- cubic lanthanum scandate: SevenNet-0 (machine-learned potential) cell volume per atom 13.6 Å^3/atom; vs experimental value: LaScO3 (Pnma): volume = 13.31 Å³/atom (diffraction)
- ScInN2 in R3m, -1% biaxial strain in the (0001) plane: GGA-PBEsol cell volume per atom 14.7 Å^3/atom
- ZnBiO₂I in I4mm, #107: GGA-PBEsol cell volume per atom 19.4 Å^3/atom
- Cd6FeO8 in I4/mmm: r²SCAN cell volume per atom 13.3 Å^3/atom
- ordered Mg₀.₂Zn₀.₈S₀.₈Te₀.₂ in P1, #1: r²SCAN cell volume per atom 21.8 Å^3/atom
- Sn₀.₇₄₃Sr₀.₂₅₇Te in Fm3̄m, #225, random solid solution: r2SCAN+rVV10 cell volume per atom 33.4 Å^3/atom
- La₃AgFe₄O₁₂ in Pm, #6: r2SCAN+U cell volume per atom 11.7 Å^3/atom
- bct tin in I4/mmm, #139: DFT-LDA cell volume per atom 25.5 Å^3/atom; vs experimental value: volume = 29.51 Å³/atom (diffraction)
- ZrTi₂Co₂ in I4/mmm, #139: r²SCAN cell volume per atom 15.7 Å^3/atom
- CuBe₂BS₄ in Pmn2₁, #31: r²SCAN cell volume per atom 14.3 Å^3/atom
- RbBeVSe₃ in Cmcm, #63: r²SCAN cell volume per atom 23.8 Å^3/atom
- CoAl₇ in Fm3̄m, #225: SOGGA cell volume per atom 14.7 Å^3/atom
- TaRuCoAl in F4̄3m, #216: GGA-PBEsol cell volume per atom 13.7 Å^3/atom
- Ag₂GaSnS₄ in I4̄, #82: r²SCAN cell volume per atom 24.0 Å^3/atom
- Tl2Pb2USe6 in C2/m: r2SCAN+rVV10 cell volume per atom 31.6 Å^3/atom
- Co₃Ni in P4/mmm, #123: PET-OMat-S (machine-learned potential) cell volume per atom 10.8 Å^3/atom